## CdI2-type magnesium iodide in No. 164
optB86b-vdW results
volume: 34.2 Å³ per atom
expt.: volume 34.18 Å³/atom (150 K, diffraction)

## BAs doped to 10^16.7 cm⁻³ with silicon, grown at 825 °C in 10^0 bar of hydrogen with the anion chemical potential a fraction 0 of the way from the anion-poor to the anion-rich limit, and subsequently annealed at 600 °C
r2SCAN results
log10 of the holes per cm³: 16.67
supersaturation: -0.705 eV

## BVO in No. 140
DFT (PBE) results
calculated least direct gap: 1.68 eV

## tetragonal perovskite PTO, +0.8% biaxial strain parallel to (001)
HSE06 hybrid DFT results
calculated band gap: 2.88 eV

## M'-lutetium tantalate
r2SCAN+U results
formation energy: -3.62 eV per atom

## NaCa₃OsO₆ in No. 167
r2SCAN with spin-orbit coupling results
weak moment per magnetic atom: 0.000 μB
canting angle: 0.00 °

## CaTi₂N₃ in No. 164
r2SCAN meta-GGA results
logarithmic mean energy of the phonons that couple in r2SCAN: 28.9 meV
London penetration depth without defects in r2SCAN: 68 nm
coherence length without defects in r2SCAN: 29 nm
spread of the superconducting gap over the Fermi surface in r2SCAN: 22 %
product of λ and the phonons' mean square energy in r2SCAN: 1091 meV²

## KLiO in No. 64
HSE06 hybrid DFT results
calculated least direct gap: 4.13 eV